DFT results

Within harmonic phonons (r²SCAN+U+rVV10, with PBEsol+U's Born charges), MnTaOF5·4H2O [P21] is found to have an upper limit over lower limit of the lowest-frequency gap in the r2SCAN+U phonon spectrum (set to 1 without a gap) of 1.03, a zero-point vibrational energy (ZPVE) calculated with r2SCAN+U of 160.1 meV atom⁻¹, a phonon entropy at 298 K calculated with r²SCAN+U of 372 J/(mol K) and a harmonic isochoric heat capacity at 298 K from r2SCAN with a Hubbard U correction of 314 J/(mol K).
NiAsO3 [P-31m] was studied in harmonic phonons (r²SCAN+U, with PBEsol+U's Born charges), where its upper limit over lower limit of the lowest-frequency gap in the r2SCAN+U phonon spectrum (set to 1 without a gap) equals 1.51, its zero-point vibrational energy (ZPVE) calculated with r2SCAN+U equals 71.3 meV atom⁻¹, its phonon entropy at 298 K calculated with r²SCAN+U equals 91.0 J/(mol K) and its harmonic isochoric heat capacity at 298 K from r2SCAN with a Hubbard U correction equals 92.5 J/(mol K).
Within harmonic phonons (r²SCAN+U, with PBEsol+U's Born charges), Zn3Ni13O16 [Im-3m] is found to have an upper limit over lower limit of the lowest-frequency gap in the r2SCAN+U phonon spectrum (set to 1 without a gap) of 1, a zero-point vibrational energy (ZPVE) calculated with r2SCAN+U of 58.5 meV atom⁻¹, a phonon entropy at 298 K calculated with r²SCAN+U of 618 J/(mol K) and a harmonic isochoric heat capacity at 298 K from r2SCAN with a Hubbard U correction of 650 J/(mol K).
Within harmonic phonons (r²SCAN+U+rVV10, with PBEsol+U's Born charges), CoTeO3 [R-3] is found to have an upper limit over lower limit of the lowest-frequency gap in the r2SCAN+U phonon spectrum (set to 1 without a gap) of 1.08, a zero-point vibrational energy (ZPVE) calculated with r2SCAN+U of 61.5 meV atom⁻¹, a phonon entropy at 298 K calculated with r²SCAN+U of 112.0 J/(mol K) and a harmonic isochoric heat capacity at 298 K from r2SCAN with a Hubbard U correction of 98.0 J/(mol K).
Within harmonic phonons (r²SCAN+U, with PBEsol+U's Born charges), popovite (Cu5O2(AsO4)2) (element: Cu) is found to have an upper limit over lower limit of the lowest-frequency gap in the r2SCAN+U phonon spectrum (set to 1 without a gap) of 1.03, a zero-point vibrational energy (ZPVE) calculated with r2SCAN+U of 68.6 meV atom⁻¹, a phonon entropy at 298 K calculated with r²SCAN+U of 350 J/(mol K), a harmonic isochoric heat capacity at 298 K from r2SCAN with a Hubbard U correction of 318 J/(mol K), a phonon band centre of Cu (r2SCAN with a Hubbard U correction) of 195 cm^-1 and a mean force constant of the copper sublattice at the r²SCAN+U level of 202 N/m.
Within harmonic phonons (r²SCAN+U, with PBEsol+U's Born charges), YCr(BO3)2 [R-3] is found to have an upper limit over lower limit of the lowest-frequency gap in the r2SCAN+U phonon spectrum (set to 1 without a gap) of 1.07, a zero-point vibrational energy (ZPVE) calculated with r2SCAN+U of 100.3 meV atom⁻¹, a phonon entropy at 298 K calculated with r²SCAN+U of 140 J/(mol K) and a harmonic isochoric heat capacity at 298 K from r2SCAN with a Hubbard U correction of 155 J/(mol K).
Mg3VO4 [Pm-3m] was studied in harmonic phonons (r²SCAN+U, with PBEsol+U's Born charges), where its upper limit over lower limit of the lowest-frequency gap in the r2SCAN+U phonon spectrum (set to 1 without a gap) equals 1.12, its zero-point vibrational energy (ZPVE) calculated with r2SCAN+U equals 71.3 meV atom⁻¹, its phonon entropy at 298 K calculated with r²SCAN+U equals 116.0 J/(mol K) and its harmonic isochoric heat capacity at 298 K from r2SCAN with a Hubbard U correction equals 149.6 J/(mol K).
Within harmonic phonons (r²SCAN+U, with PBEsol+U's Born charges), SrFeTeO6 [C2] is found to have an upper limit over lower limit of the lowest-frequency gap in the r2SCAN+U phonon spectrum (set to 1 without a gap) of 1.03, a zero-point vibrational energy (ZPVE) calculated with r2SCAN+U of 68.4 meV atom⁻¹, a phonon entropy at 298 K calculated with r²SCAN+U of 176.4 J/(mol K) and a harmonic isochoric heat capacity at 298 K from r2SCAN with a Hubbard U correction of 168.3 J/(mol K).
SrRuO4 [I41/a] was studied in harmonic phonons (r²SCAN+U, with PBEsol+U's Born charges), where its upper limit over lower limit of the lowest-frequency gap in the r2SCAN+U phonon spectrum (set to 1 without a gap) equals 1.99, its zero-point vibrational energy (ZPVE) calculated with r2SCAN+U equals 60.0 meV atom⁻¹, its phonon entropy at 298 K calculated with r²SCAN+U equals 152.4 J/(mol K) and its harmonic isochoric heat capacity at 298 K from r2SCAN with a Hubbard U correction equals 118.2 J/(mol K).
Within r²SCAN+U, harmonic, NiRhTeO6 [P42nm] is found to have an upper limit over lower limit of the lowest-frequency gap in the r2SCAN+U phonon spectrum (set to 1 without a gap) of 1.22, a zero-point vibrational energy (ZPVE) calculated with r2SCAN+U of 73.6 meV atom⁻¹ and a phonon entropy at 298 K calculated with r²SCAN+U of 144.9 J/(mol K).
Within r²SCAN+U, harmonic, NaCuO2 [Pnma] is found to have an upper limit over lower limit of the lowest-frequency gap in the r2SCAN+U phonon spectrum (set to 1 without a gap) of 1.14, a zero-point vibrational energy (ZPVE) calculated with r2SCAN+U of 63.7 meV atom⁻¹ and a phonon entropy at 298 K calculated with r²SCAN+U of 80.4 J/(mol K).
Within harmonic phonons (r²SCAN+U, with PBEsol+U's Born charges), MnPO4 [C2/c] is found to have an upper limit over lower limit of the lowest-frequency gap in the r2SCAN+U phonon spectrum (set to 1 without a gap) of 1.05, a zero-point vibrational energy (ZPVE) calculated with r2SCAN+U of 92.8 meV atom⁻¹, a phonon entropy at 298 K calculated with r²SCAN+U of 87.6 J/(mol K) and a harmonic isochoric heat capacity at 298 K from r2SCAN with a Hubbard U correction of 96.0 J/(mol K).
Within harmonic phonons (r²SCAN+U, with PBEsol+U's Born charges), K2NpO4 [I4/mmm] is found to have an upper limit over lower limit of the lowest-frequency gap in the r2SCAN+U phonon spectrum (set to 1 without a gap) of 1.02, a zero-point vibrational energy (ZPVE) calculated with r2SCAN+U of 47.7 meV atom⁻¹, a phonon entropy at 298 K calculated with r²SCAN+U of 196.7 J/(mol K) and a harmonic isochoric heat capacity at 298 K from r2SCAN with a Hubbard U correction of 149.1 J/(mol K). In the lab, it shows a standard entropy of 209 J/(mol K) (298.15 K, integrated low-temperature heat capacity) and a heat capacity of 152.7 J/(mol K) (298.15 K, thermal relaxation calorimetry).
SnVO4 [Cmmm] was studied in harmonic phonons (r²SCAN+U, with PBEsol+U's Born charges), where its upper limit over lower limit of the lowest-frequency gap in the r2SCAN+U phonon spectrum (set to 1 without a gap) equals 1, its zero-point vibrational energy (ZPVE) calculated with r2SCAN+U equals 73.2 meV atom⁻¹, its phonon entropy at 298 K calculated with r²SCAN+U equals 98.4 J/(mol K) and its harmonic isochoric heat capacity at 298 K from r2SCAN with a Hubbard U correction equals 109.8 J/(mol K).
Within harmonic phonons (r²SCAN+U, with PBEsol+U's Born charges), NiSeO4 [Cmcm] is found to have an upper limit over lower limit of the lowest-frequency gap in the r2SCAN+U phonon spectrum (set to 1 without a gap) of 1.37, a zero-point vibrational energy (ZPVE) calculated with r2SCAN+U of 75.5 meV atom⁻¹, a phonon entropy at 298 K calculated with r²SCAN+U of 108.0 J/(mol K) and a harmonic isochoric heat capacity at 298 K from r2SCAN with a Hubbard U correction of 108.0 J/(mol K).
Within harmonic phonons (r²SCAN+U, with PBEsol+U's Born charges), Na3Cu(CO3)(PO4) [P21/m] is found to have an upper limit over lower limit of the lowest-frequency gap in the r2SCAN+U phonon spectrum (set to 1 without a gap) of 1.03, a zero-point vibrational energy (ZPVE) calculated with r2SCAN+U of 84.4 meV atom⁻¹, a phonon entropy at 298 K calculated with r²SCAN+U of 256 J/(mol K) and a harmonic isochoric heat capacity at 298 K from r2SCAN with a Hubbard U correction of 226 J/(mol K).
Within harmonic phonons (r²SCAN+U, with PBEsol+U's Born charges), LiLa4NiO8 [Cmmm] is found to have an upper limit over lower limit of the lowest-frequency gap in the r2SCAN+U phonon spectrum (set to 1 without a gap) of 1, a zero-point vibrational energy (ZPVE) calculated with r2SCAN+U of 55.1 meV atom⁻¹, a phonon entropy at 298 K calculated with r²SCAN+U of 329 J/(mol K) and a harmonic isochoric heat capacity at 298 K from r2SCAN with a Hubbard U correction of 287 J/(mol K).
Within harmonic phonons (r²SCAN+U, with PBEsol's Born charges), Gd3CuO6 [P-1] (element: Cu) is found to have an upper limit over lower limit of the lowest-frequency gap in the r2SCAN+U phonon spectrum (set to 1 without a gap) of 1.02, a zero-point vibrational energy (ZPVE) calculated with r2SCAN+U of 58.1 meV atom⁻¹, a phonon entropy at 298 K calculated with r²SCAN+U of 221 J/(mol K), a harmonic isochoric heat capacity at 298 K from r2SCAN with a Hubbard U correction of 201 J/(mol K), a phonon band centre of Cu (r2SCAN with a Hubbard U correction) of 273 cm^-1 and a mean force constant of the copper sublattice at the r²SCAN+U level of 372 N/m.
Cr3O5 [C2/c] was studied in r²SCAN+U, harmonic, where its upper limit over lower limit of the lowest-frequency gap in the r2SCAN+U phonon spectrum (set to 1 without a gap) equals 1, its zero-point vibrational energy (ZPVE) calculated with r2SCAN+U equals 77.9 meV atom⁻¹ and its phonon entropy at 298 K calculated with r²SCAN+U equals 108.0 J/(mol K).
Within harmonic phonons (r²SCAN+U, with PBEsol+U's Born charges), MnHfO3 [R3c] is found to have an upper limit over lower limit of the lowest-frequency gap in the r2SCAN+U phonon spectrum (set to 1 without a gap) of 1.05, a zero-point vibrational energy (ZPVE) calculated with r2SCAN+U of 59.8 meV atom⁻¹, a phonon entropy at 298 K calculated with r²SCAN+U of 106.5 J/(mol K) and a harmonic isochoric heat capacity at 298 K from r2SCAN with a Hubbard U correction of 100.0 J/(mol K).
LiCuO2 [I41/amd] was studied in r²SCAN+U, harmonic, where its upper limit over lower limit of the lowest-frequency gap in the r2SCAN+U phonon spectrum (set to 1 without a gap) equals 1, its zero-point vibrational energy (ZPVE) calculated with r2SCAN+U equals 67.7 meV atom⁻¹, its phonon entropy at 298 K calculated with r²SCAN+U equals 64.0 J/(mol K) and its harmonic volumetric phonon heat capacity ρc_v at 298 K calculated with r²SCAN+U equals 3.81 MJ/(m³·K).
Within r²SCAN+U, harmonic, AlWO4 [C2/m] is found to have an upper limit over lower limit of the lowest-frequency gap in the r2SCAN+U phonon spectrum (set to 1 without a gap) of 1, a zero-point vibrational energy (ZPVE) calculated with r2SCAN+U of 82.8 meV atom⁻¹ and a phonon entropy at 298 K calculated with r²SCAN+U of 83.4 J/(mol K).
Mn5O8 [C2/m] was studied in harmonic phonons (r²SCAN+U+rVV10, with PBEsol+U's Born charges), where its upper limit over lower limit of the lowest-frequency gap in the r2SCAN+U phonon spectrum (set to 1 without a gap) equals 1, its zero-point vibrational energy (ZPVE) calculated with r2SCAN+U equals 75.0 meV atom⁻¹, its phonon entropy at 298 K calculated with r²SCAN+U equals 202 J/(mol K) and its harmonic isochoric heat capacity at 298 K from r2SCAN with a Hubbard U correction equals 234 J/(mol K).
La3Ni2O7 [P21/m] (element: O) was studied in r²SCAN+U, harmonic, where its upper limit over lower limit of the lowest-frequency gap in the r2SCAN+U phonon spectrum (set to 1 without a gap) equals 1, its zero-point vibrational energy (ZPVE) calculated with r2SCAN+U equals 53.2 meV atom⁻¹, its phonon entropy at 298 K calculated with r²SCAN+U equals 284 J/(mol K), its normalized first moment of the O-projected phonon density of states (r2SCAN+U) equals 356 cm^-1, its mean force constant of the oxygen sublattice at the r²SCAN+U level equals 140 N/m and its one-dimensional root-mean-square displacement of oxygen at 0 K from r2SCAN+U equals 0.0618 Å.
Within r²SCAN+U, harmonic, BaNiTeO6 [P312] is found to have an upper limit over lower limit of the lowest-frequency gap in the r2SCAN+U phonon spectrum (set to 1 without a gap) of 1.07, a zero-point vibrational energy (ZPVE) calculated with r2SCAN+U of 72.4 meV atom⁻¹ and a phonon entropy at 298 K calculated with r²SCAN+U of 169.2 J/(mol K).
Within harmonic phonons (r²SCAN+U, with PBEsol+U's Born charges), HfV2O6 [Pbcn] (element: O) is found to have an upper limit over lower limit of the lowest-frequency gap in the r2SCAN+U phonon spectrum (set to 1 without a gap) of 1, a zero-point vibrational energy (ZPVE) calculated with r2SCAN+U of 72.8 meV atom⁻¹, a phonon entropy at 298 K calculated with r²SCAN+U of 150.3 J/(mol K), a harmonic isochoric heat capacity at 298 K from r2SCAN with a Hubbard U correction of 164.7 J/(mol K), a normalized first moment of the O-projected phonon density of states (r2SCAN+U) of 454 cm^-1 and a mean force constant of the oxygen sublattice at the r²SCAN+U level of 224 N/m.
Mn2Ga3AlO8 [R-3m] (element: Al) was studied in harmonic phonons (r²SCAN+U, with PBEsol+U's Born charges), where its upper limit over lower limit of the lowest-frequency gap in the r2SCAN+U phonon spectrum (set to 1 without a gap) equals 1.02, its zero-point vibrational energy (ZPVE) calculated with r2SCAN+U equals 70.7 meV atom⁻¹, its phonon entropy at 298 K calculated with r²SCAN+U equals 234 J/(mol K), its harmonic isochoric heat capacity at 298 K from r2SCAN with a Hubbard U correction equals 260 J/(mol K), its phonon band centre of Al (r2SCAN with a Hubbard U correction) equals 401 cm^-1 and its mean force constant of the aluminum sublattice at the r²SCAN+U level equals 284 N/m.
Within harmonic phonons (r²SCAN+U, with PBEsol+U's Born charges), Mg3NiO4 [Pm-3m] is found to have an upper limit over lower limit of the lowest-frequency gap in the r2SCAN+U phonon spectrum (set to 1 without a gap) of 1, a zero-point vibrational energy (ZPVE) calculated with r2SCAN+U of 70.9 meV atom⁻¹, a phonon entropy at 298 K calculated with r²SCAN+U of 117.6 J/(mol K) and a harmonic isochoric heat capacity at 298 K from r2SCAN with a Hubbard U correction of 150.4 J/(mol K).
WO2F [C2/c] was studied in harmonic phonons (r²SCAN+U, with PBEsol+U's Born charges), where its upper limit over lower limit of the lowest-frequency gap in the r2SCAN+U phonon spectrum (set to 1 without a gap) equals 1.11, its zero-point vibrational energy (ZPVE) calculated with r2SCAN+U equals 65.1 meV atom⁻¹, its phonon entropy at 298 K calculated with r²SCAN+U equals 84.4 J/(mol K) and its harmonic isochoric heat capacity at 298 K from r2SCAN with a Hubbard U correction equals 77.2 J/(mol K).
Within harmonic phonons (r²SCAN+U, with PBEsol+U's Born charges), Cu3Ga2VO6 [P63/mcm] is found to have an upper limit over lower limit of the lowest-frequency gap in the r2SCAN+U phonon spectrum (set to 1 without a gap) of 1.03, a zero-point vibrational energy (ZPVE) calculated with r2SCAN+U of 64.4 meV atom⁻¹, a phonon entropy at 298 K calculated with r²SCAN+U of 251 J/(mol K) and a harmonic isochoric heat capacity at 298 K from r2SCAN with a Hubbard U correction of 230 J/(mol K).
Within harmonic phonons (r²SCAN+U, with PBEsol+U's Born charges), YMoO3 [Pnma] is found to have an upper limit over lower limit of the lowest-frequency gap in the r2SCAN+U phonon spectrum (set to 1 without a gap) of 1.06, a zero-point vibrational energy (ZPVE) calculated with r2SCAN+U of 61.3 meV atom⁻¹, a phonon entropy at 298 K calculated with r²SCAN+U of 103.5 J/(mol K) and a harmonic isochoric heat capacity at 298 K from r2SCAN with a Hubbard U correction of 98.5 J/(mol K).
Within r²SCAN+U, harmonic, ZnPt3O6 [Cmmm] (element: Zn) is found to have an upper limit over lower limit of the lowest-frequency gap in the r2SCAN+U phonon spectrum (set to 1 without a gap) of 1.03, a zero-point vibrational energy (ZPVE) calculated with r2SCAN+U of 72.5 meV atom⁻¹, a phonon entropy at 298 K calculated with r²SCAN+U of 186 J/(mol K), a phonon band centre of Zn (r2SCAN with a Hubbard U correction) of 138 cm^-1, a mean force constant of the zinc sublattice at the r²SCAN+U level of 82 N/m and a one-dimensional root-mean-square displacement of zinc at 0 K from r2SCAN+U of 0.0457 Å.